[PBEsol, harmonic, at constant volume] rhombohedral TlScSe₂ in R3̄m, element: Tl: PBEsol harmonic phonon heat capacity CV at 298 K = 96.4 J/(mol K)
[PBEsol, harmonic, at constant volume] tetragonal indium sulfide (In2S3) in I4₁md, element: In: PBEsol harmonic phonon heat capacity CV at 298 K = 114.0 J/(mol K) [experimental value: In2S3 (I41/amd): heat capacity 118 J/(mol K) (298.15 K, evaluated compilation)]
[PBEsol, harmonic, at constant volume] tetragonal NaTlS₂ in I4/mcm, element: Na: PBEsol harmonic phonon heat capacity CV at 298 K = 94.8 J/(mol K)
[PBEsol, harmonic, at constant volume] cubic RbKNaSb in F4̄3m, element: Na: PBEsol harmonic phonon heat capacity CV at 298 K = 98.0 J/(mol K)
[PBEsol, harmonic, at constant volume] tetragonal KH₄F₅ in P422: PBEsol harmonic phonon heat capacity CV at 298 K = 159 J/(mol K)
[PBEsol, harmonic, at constant volume] cubic TaZn₂ in Fd3̄m, element: Zn: PBEsol harmonic phonon heat capacity CV at 298 K = 70.5 J/(mol K)
[PBEsol, harmonic, at constant volume] Ti3Mo2Zn in P-3m1: PBEsol harmonic phonon heat capacity CV at 298 K = 139.2 J/(mol K)
[PBEsol, harmonic, at constant volume] cubic HfIrSn in F4̄3m: PBEsol harmonic phonon heat capacity CV at 298 K = 72.6 J/(mol K)
[PBEsol, harmonic, at constant volume] tetragonal BaHg₂Pb₂ in I4/mmm, element: Ba: PBEsol harmonic phonon heat capacity CV at 298 K = 123.5 J/(mol K)
[PBEsol, harmonic, at constant volume] tetragonal TbCo₂B₂ in I4/mmm: PBEsol harmonic phonon heat capacity CV at 298 K = 97.0 J/(mol K)
[PBEsol, harmonic, at constant volume] orthorhombic lithium metavanadate (LiVO3) in Cmce: PBEsol harmonic phonon heat capacity CV at 298 K = 90.5 J/(mol K)
[PBEsol, harmonic, at constant volume] rhombohedral potassium hexafluoroaurate (KAuF6) in R3̄, element: K: PBEsol harmonic phonon heat capacity CV at 298 K = 167.2 J/(mol K)
[PBEsol, harmonic, at constant volume] trigonal K₂Li₂Th₃P₄ in P3m1, element: K: PBEsol harmonic phonon heat capacity CV at 298 K = 250 J/(mol K)
[PBEsol, harmonic, at constant volume] orthorhombic LaNi₂Rh₂Si in Cmmm: PBEsol harmonic phonon heat capacity CV at 298 K = 139.2 J/(mol K)
[PBEsol, harmonic, at constant volume] ZrNbGaC in P-6m2: PBEsol harmonic phonon heat capacity CV at 298 K = 82.4 J/(mol K)
[PBEsol, harmonic, at constant volume] monoclinic RbAuBr₃Cl in Pc: PBEsol harmonic phonon heat capacity CV at 298 K = 144.6 J/(mol K)